DFT-PBEsol predicts that P-site Cl (site 3 of 8) in ordered Ta₀.₅Nb₀.₅MoP₂ (P3m1) (12.5% Cl-doped) has an electronic DOS in a window of about ±0.4 eV centered on the Fermi energy of 0.467 states/eV per atom.
DFT-r2SCAN predicts that a CeIrAl₄Si₂(103) slab (P4/mmm) has a surface energy σ of 1.3 J/m^2.
DFT-r2SCAN predicts that Ca₅Ta₄O₁₅ (P-3c1) has a hole effective mass in the ab plane of 8.6 m₀ and a hole eff. mass (c direction) of 12 m₀.
DFT-r2SCAN predicts that NiIn₁₀S₁₀ (Pbam) has a number of 3d electrons per nickel atom in filled states of 8.9, an occupied Ni 3d band center relative to the valence band maximum of -1.47 eV, a number of 5s electrons per indium atom in filled states of 1.1, an occupied In 5s band center relative to the valence band maximum of -4.74 eV, a number of 5p electrons per indium atom in filled states of 1.5 and a number of 3p electrons per sulfur atom in filled states of 4.6.
DFT-r2SCAN predicts that CsAlAs₂O₇ (P-1) has an energy separation between the two highest valence bands of 0.09 eV.
r²SCAN+rVV10 gives RbSr₃Br₇ (C2/m) an energy separation between the two highest valence bands of 0.24 eV.
When TeO2 (Pbca) is measured, the optical gap is 3.7 eV (optical absorption). DFT-HSE06 gives β-tellurium dioxide (Pbca) a computed smallest direct gap of 3.42 eV.
r²SCAN+U gives Mg₁₄NiCoO₁₆ (Pmmm) (300 K) a lattice thermal conductivity (kL) of 33 W/mK, a monoisotopic lattice thermal conductivity of 35 W/mK, a phonon thermal conductivity for a grain size of 100 nm of 14 W/mK, a lattice thermal diffusivity of 10 mm²/s, a volumetric heat capacity at constant volume of 3.32 MJ/(m³ K) and a Cv-weighted anharmonic phonon linewidth as % of frequency of 0.79.
r²SCAN+rVV10 with HSE06 band edges predicts that the Ag₂BaSnS₄ (001) [I222]/BAs (110) [F-43m] heterointerface has a valence band discontinuity ΔEv (positive if higher in the film) of -0.14 eV and a conduction band discontinuity ΔEc (positive if higher in the film) of -0.57 eV.
DFT-r2SCAN predicts that TaNb₂Pt₃ (Pmma) has a tantalum electric field gradient (Vzz) of 6.75 ×10²¹ V/m², a Ta quadrupolar coupling constant CQ (absolute value) of 518 MHz, a highest ν_NQR(Ta) of 111 MHz and a niobium electric field gradient (Vzz) of -1.31 ×10²¹ V/m².
SevenNet-0 (machine-learned potential) predicts that PdAu₂Zn₂ (R-3m) (4.5 GPa) has a volume of 15 A^3/atom.
r²SCAN+rVV10 gives melt-quenched amorphous Bi₀.₃₅Al₀.₁₉Te₀.₄₆O₁.₇₃ (remark: a learned potential made the glass) a dens. of 6.279 g/cm³, a Young's modulus of 47.437 GPa, a ⟨CN_cation⟩ of 4.514, an average bond length d_avg of 2.073 Å and a formation energy of -1.552 eV/atom.
r²SCAN+rVV10 gives BaGe₂PN₅ (P2₁2₁2₁) a volume of 13 A^3/atom.
r²SCAN with HSE06 band edges gives Zr on La's site in LaV3O9 (P21/m) an unpaired electron number in the q = +1 state of 0.00 and an unpaired electron number in the q = 0 state of 1.
r²SCAN shifted to the HSE06 gap predicts that Na₂Zn₃(SeO₃)₄ (C2/c) has a direct absorption onset at α = 1 μm⁻¹ of 5.26 eV, a computed onset energy in excess of the band gap Eg of 0.15 eV, a direct absorption onset at α = 10 μm⁻¹ of 5.32 eV, a coefficient of direct absorption for 589 nm light of 0.00 per μm and a η_max of an ideal 0.5 μm thick solar cell (direct transitions only) of 0.0 %.
optB88-vdW gives Ca₆AuAg (I4/mmm) (remark: doubtful: it includes the strain energy of another functional's geometry) a formation energy of -0.3 eV/atom.